When Zr2Se3 [P-31c] is calculated with r²SCAN, the reflectivity (450 nm) is 29 %, the reflectivity (550 nm) is 24 %, the reflectivity (633 nm) is 26 % and the reflectivity (650 nm) is 29 %.

When electrons in Y3CuSnS7 [P6_3] is calculated with HSE06 with spin–orbit coupling, the maximum power factor per unit relaxation time (PF/τ) at room temperature is 10 ×10¹⁰ W/(m K² s), the maximum power factor per unit relaxation time (PF/τ) at 600 K is 23 ×10¹⁰ W/(m K² s) and the maximum power factor per unit relaxation time (PF/τ) at 900 K is 29 ×10¹⁰ W/(m K² s).

We ran r²SCAN on Ni7Pt3 [Pmm2] and found that its Ni-projected spin moment magnitude from a calculation with spin-orbit coupling is 0.85 μB, its Pt-projected spin moment magnitude from a calculation with spin-orbit coupling is 0.31 μB and its net spin moment μ_S from a spin-orbit calculation is 6.36 μB per formula unit.

We ran PBEsol on Nb3Ru [Fm-3m] and found that its bulk resistivity at room temperature is 8.8 μΩ-cm.

We ran r2SCAN+rVV10 on Fr3ScO3 [C2/m] and found that its energy above the convex hull is 6 meV atom⁻¹, its crystallographic density D_x is 6.97 g/cm³ and its ΔH_f (incl. SOC) is -2.180 eV/atom.

When Ni2IrGe [P4/mmm] is calculated with r²SCAN, the EFG V_zz (Ni) is 2.12 ×10²¹ V/m², the asymmetry parameter of the electric field gradient at Ni is 0.66, the magnitude of C_Q(Ni) is 8.30 MHz, the position of the highest-frequency peak in the nickel NQR spectrum is 4.44 MHz, the EFG V_zz (Ge) is 5.23 ×10²¹ V/m² and the asymmetry parameter of the electric field gradient at Ge is 0.00.

We ran r²SCAN on La12YAl3 [P4/mmm] and found that its mean Bader effective charge Q_B of La is 0.39 e, its mean Bader effective charge Q_B of Y is 0.07 e and its mean Bader effective charge Q_B of Al is -1.58 e.

When MnSb2Se4 [R-3m] is calculated with r2SCAN+rVV10, the mean atomic volume is 25.2 Å^3/atom.

We ran r²SCAN on SrRhBN [P4/nmm] and found that its mean imaginary part of the interband dielectric function from 800 to 2500 nm is 9.4.

When a LaAlO3/CaSn0.25Ti0.75O3 heterostructure, pseudomorphic on LaAlO3(001) is calculated with a dielectric-dependent hybrid with spin–orbit coupling, the valence band offset ΔE_v (positive if lower in the second layer) is 0.042 eV, the calculated band gap of the first layer is 5.680 eV and the calculated band gap of the second layer is 4.356 eV.

When a pair made of an O vacancy and a Ti-for-In substitution (V_O–Ti_In) in bixbyite In2O3 is calculated with HSE06, the transition level (3+/+) above E_v is 2.50 eV and the transition level (3+/+) below E_c is 0.10 eV.

When Sm (P63/mmc) is measured, the volume is 33.79 Å³/atom (diffraction). When face-centered cubic Sm is calculated with r²SCAN, the mean atomic volume is 33.9 Å^3/atom.

We ran r2SCAN+rVV10 on C18H14ClNO3 [P2_1] and found that its m_e* (DOS) is 16 m0, its N_c at room temperature is 1.6e+21 per cm³, its ΔE to next CB is 0.00 eV, its hole mass is 6.1 m0, its density of states effective mass of holes is 5.1 m0 and its valence band effective density of states N_v at room temperature is 2.9e+20 per cm³.

When K2CoCl2F2 [C2/m] is calculated with r2SCAN+U, the mean atomic volume is 20.6 Å^3/atom.

When Ba3CeNp2O9 [P-3m1] is calculated with r²SCAN, the Np-projected spin moment magnitude from a calculation with spin-orbit coupling is 2.37 μB.

We ran r2SCAN+rVV10 on the 119Sn Mössbauer spectrum of SnBi3 [Pmmn] and found that its δ(Sn) relative to CaSnO3 or SnO2 is 2.57 mm/s, its tin quadrupole splitting Δ is -0.37 mm/s, its EFG V_zz (Sn) is 4.45 ×10²¹ V/m² and its asymmetry parameter of the electric field gradient at Sn is 0.13.

We ran r²SCAN on BaSc(AsO4)2 [C2/m] and found that its conduction-band effective mass at 2° from [101] is 0.96 m0, its b-axis electron effective mass is 8.4 m0 and its conduction-band effective mass at 18° from [10−1] is 11 m0.

When Pd8Ge2As [C2/m] is calculated with r²SCAN, the ρλ figure of merit along the worst transport axis is 23.5 ×10⁻¹⁶ Ω m².

We ran r2SCAN with HSE06 band edges on Sr vacancy in Ba3Sr4O7 [Immm] (site 4i at 0 0 0.43) (remark: further charges may be stable) and found that its zero-phonon line (ZPL) for electron capture at q = -1 is 3.19 eV, its d_FC (electron capture, initial charge state -1) is 0.76 eV, its average phonon energy for electron capture in charge state -1 is 41 meV, its lower bound to the Huang-Rhys S factor for electron capture at a centre in charge state -1 is 18.4, its classical activation energy for non-radiative electron capture by a centre of charge -1 is 1.96 eV and its PL peak position for radiative electron capture by the -1 charge state is 2.43 eV.

When ZnCd3SeTe3 [Pmm2] is calculated with evGW0@r2SCAN, the calculated bandgap is 1.65 eV.

When the (11-20) surface of YGaN2 [P3m1] (5.3 Å film) is calculated with TM (remark: doubtful: the cell isn't fully relaxed), the calculated E_g^dir is 1.205 eV.

We ran r²SCAN on Ba2Sr13 [P-1] and found that its shear elastic modulus is 5.8 GPa, its Young modulus is 14.8 GPa, its Poisson's ratio is 0.28, its crystallographic density D_x is 2.76 g/cm³, its bulk modulus (K) is 11.0 GPa and its universal elastic anisotropy index is 6.0.

When Ti3NbIn2 [P4/mmm] is calculated with r²SCAN, the mean Bader effective charge Q_B of Ti is 0.87 e, the mean Bader effective charge Q_B of Nb is -0.71 e and the mean Bader effective charge Q_B of In is -0.95 e.

When CuAsTe2 [Pnma] (temperature: 600, bands: hse06, carriers: holes, doping: 19) is calculated with r2SCAN's bands fitted to HSE06's (with spin-orbit coupling), the HSE06+SOC band gap of the bands used is 0.55 eV.

When OsAsSe [P21/c] is calculated with r²SCAN, the mean atomic volume is 17.8 Å^3/atom.

When Sr6Bi2O11 [P1] is calculated with r²SCAN, the second-order elastic constant C24 is 5.3 GPa, the second-order elastic constant C25 is 2.2 GPa, the second-order elastic constant C26 is 5.5 GPa, the second-order elastic constant C34 is -3.0 GPa, the second-order elastic constant C35 is -3.0 GPa and the second-order elastic constant C36 is -0.5 GPa.

When BaPbC4N4S4 [C2] is calculated with HSE06, the mean atomic volume is 21.2 Å^3/atom.

We ran r²SCAN on LaPd8 [I4/mmm] and found that its ε_2 at 3 eV excluding the intraband (Drude) term is 11 and its ε_2 at 5 eV excluding the intraband (Drude) term is 8.5.

We ran r2SCAN+rVV10 on C10H22O4SeSn2 [P-1] and found that its shear elastic modulus is 5.7 GPa, its Young modulus is 14.8 GPa, its Poisson's ratio is 0.30, its crystallographic density D_x is 2.26 g/cm³, its bulk modulus (K) is 11.7 GPa and its universal elastic anisotropy index is 2.3.

When Au4Ag4Pb [I4/mmm] is calculated with MACE-MPA-0 (machine-learned potential), the lowest zone-center optical phonon frequency (negative if imaginary) is 43.56 cm⁻¹.

When Rb3KU2Te6 [C2/m] is calculated with r2SCAN+rVV10, the shortest U–Te bond length is 2.92 Å, the shortest K–Te bond length is 3.42 Å and the shortest Rb–Te bond length is 3.51 Å.

When Rb2SnSe2S [P-1] is calculated with r2SCAN+rVV10, the EFG V_zz (Sn) is -12.5 ×10²¹ V/m², the asymmetry parameter of the electric field gradient at Sn is 0.96, the EFG V_zz (S) is -13.0 ×10²¹ V/m², the asymmetry parameter of the electric field gradient at S is 0.47, the magnitude of C_Q(S) is 21.7 MHz and the position of the highest-frequency peak in the sulfur NQR spectrum is 11.3 MHz.